Calculated properties

At the AM05 level, ordered CdS0.5Se0.5 in P-4m2, no. 115 (uniaxial strain ε = +2% along [001]) shows an electron effective mass of 0.08 m_0.

According to PET-OMAD-S+D3(BJ) (machine-learned potential), a 2D sheet of ordered In0.5Ga0.5S (bilayer, one layer rotated by 180°, S at the hollow site) has an interlayer binding energy of the bilayer of 0.449 J m-2.

At the DFT-r2SCAN level, Ca2CuNiN2 in P42/mnm, no. 136 shows a theoretical energy gap of 0.00 eV.

At the strained cells' stresses (r2SCAN) level, AgMg2InS4 in Pmn21, no. 31 (temperature: 300, bands: hse06, carriers: holes, doping: 19) shows a longitudinal modulus used as AMSET input of 82 GPa.

At the DFT-PBE level, alpha-GeTe in R3m, no. 160 ((0001) plane strained biaxially by -2%) shows a lowest optical phonon frequency at Γ (imaginary shown as negative) of 107.3 cm-1.

According to PET-OMat-S (machine-learned potential), CdZnF4 in I41/a has a lowest optical phonon frequency at Γ (imaginary shown as negative) of 62.85 cm-1.

At the DFT-HSE06 level, H3BO3 in R-3, no. 148 shows a theoretical lowest direct bandgap of 8.38 eV.

According to RPBE against the same mixture, ordered Mg0.5Zn0.5TiO3 in R3, no. 146 (compare: mixture) has a RPBE energy relative to the mixture of competing phases of 20 meV/atom.

According to DFT (LDA), TaMoC2 in P-3m1, no. 164 (same cell size and shape as TaNbC2) has a theoretical energy gap of 0.00 eV.

According to MEAM (force field), Pt in Fm-3m (+0.8% biaxial strain in the (001) plane) has an energy difference ΔE with respect to the unstrained lattice of 1.441 meV/atom and a mean in-plane stress σ∥ (positive = tensile) of 1.877 GPa.

At the a learned potential, quasi-harmonic to first order, on a structure that the potential relaxed and DFT didn't level, MoZn9 in R3m, no. 160 shows a MLIP-predicted CLTE at T = 300 K, averaged over the three axes of 19.2 ppm/°C, a MLIP-predicted mode-averaged Gruneisen parameter at T = 300 K of 2.02, a thermal pressure coefficient αK_T at 300 K (MLIP) of 5.46 MPa/K, a MLIP-predicted coefficient of thermal expansion αa at 300 K of 17.9 ppm/°C, a MLIP-predicted axial thermal expansion coefficient αb at 300 K of 17.9 ppm/°C and a linear thermal expansion coefficient αc at 300 K calculated with a machine learning interatomic potential of 22.0 ppm/°C.

At the r2SCAN+rVV10 level, Tl2MgPdF6 in I4/m shows a mass per unit volume of 7.17 g cm⁻³ and an atomization energy per atom of 3.98 eV/atom.

According to DFT-r2SCAN, KCu3Se2 in C2/m, no. 12 has a formation energy from the elements of -0.52 eV/atom.

At the DFT-HSE06 level, SrMgGe2O6 in C2/m, no. 12 shows an atomic volume of 12.9 A^3/atom.

According to BEEF-vdW, Dy2CoCrO6 in P21/c, no. 14 has a formation energy from the elements of -2.58 eV/atom.

According to r2SCAN, harmonic, Ra2MgUO6 in Fm-3m, no. 225 has a lowest zone-center optical phonon frequency from r2SCAN (imaginary modes shown as negative) of 89 cm-1, a r2SCAN maximum zone-center phonon frequency without the nonanalytic correction of 720 cm-1, a softest cell-doubling zone-boundary phonon in r2SCAN (imaginary frequencies given as negative) of 60 cm-1, a frequency of the leading phonon instability in r²SCAN (negative, 0 if no mode is unstable) of 0 cm-1, a phonon cutoff frequency from r2SCAN of 720 cm-1 and a first moment of the normalized r2SCAN phonon density of states of 270 cm-1.

According to GLLB-SC, a 2D sheet of tetragonal BiOI in P4/nmm, no. 129 (1L nanosheet) has an electron effective mass of 0.23 m_0.

According to PET-MAD, Reuss's bound at 300 K (on a structure that the potential relaxed and DFT didn't), NbBO4 in I41/amd, no. 141 has a Reuss bulk modulus at 300 K from a machine-learning interatomic potential of 244 GPa.

At the DFT-r2SCAN level, Cs2SbF5 in Cm, no. 8 shows a mass per unit volume of 4.70 g cm⁻³ and an atomization energy per atom of 3.86 eV/atom.

According to DFT-r2SCAN, Pr4Sc3Rh5O18 in P21/c, no. 14 (remark: 4f moments left out) has a net spin moment of 0.00 μB/atom.

According to PET-OMAD-S (machine-learned potential), Y4PS3 in Pm-3m, no. 221 has a GH of 45.90 GPa, an E_VRH of 117.9 GPa, a highest phonon frequency at q = 0 for the cell used in the calculation of 310.9 cm-1, an enthalpy of mixing ΔH_mix from the Fm-3m end members YS and YP of -34.95 meV/atom, a Poisson's ratio (Hill) of 0.284 and a longitudinal sound speed in the polycrystalline material of 5.616 km/s.

At the r2SCAN+rVV10 level, HgAs2O3 in P6/mmm shows a net spin moment of 0.00 μB/atom.

At the DFT-r2SCAN level, ellisite (Tl3AsS3) shows an atomic volume of 27.7 A^3/atom. When Tl3AsS3 (R3m) is measured, the volume is 26.41 Å³/atom (diffraction).

At the r2SCAN+rVV10 level, Cs2NbOCl5 in I4mm, no. 107 shows a maximum n⁷p²/(ρv) for Brillouin scattering of 585.5 10⁻⁹ m² s/kg, a pressure dependence of the mean index of refraction d⟨n⟩/dP of 48.44 10⁻³ per GPa, a maximum stress-optic constant C of 23.4 per TPa and a maximum acousto-optic figure of merit M2 for longitudinal waves of 64.05 10⁻¹⁵ s³/kg.

At the r2SCAN+rVV10 level, Na2AgF6 in P21/c, no. 14 shows a mass per unit volume of 3.62 g cm⁻³, a signed distance to the hull of all other phases (positive above) of 3 meV/atom and an atomization energy per atom of 3.14 eV/atom.

At the DFT-r2SCAN level, K2LiTi3As4 in C222, no. 21 shows a formation energy from the elements of -0.84 eV/atom.

According to DFT-r2SCAN, YCu4Al8 in I4/mmm has a shear elastic modulus of 73 GPa and a Young modulus of 180 GPa.

According to PBEsol with the coupling to phonons, ZrBeGe in P63/mmc, no. 194 has a Sommerfeld coefficient of 0.98 mJ/(mol K²).

According to DFT-r2SCAN, RbK5O3 in R-3m has a formation energy from the elements of -1.14 eV/atom.

At the DFT-r2SCAN level, CuF2 in Pbca, no. 61 shows a mass per unit volume of 5.12 g cm⁻³, a signed distance to the hull of all other phases (positive above) of 13 meV/atom and an atomization energy per atom of 3.70 eV/atom. Experiment gives CuF2 (P21/c) a density of 4.85 g/cm³ and a cohesive energy of 3.55 eV per atom (heats of formation).

According to DFT-r2SCAN, ZrB12 in Fm-3m, no. 225 has a theoretical energy gap of 0.00 eV. As measured, ZrB12 (Fm-3m) has a band gap of 0 eV (a metal, no gap).

At the revPBE level, ZrGeO4 in Pmn21, no. 31 ((100) plane strained biaxially by -1.5%) shows an electron effective mass of 0.43 m_0.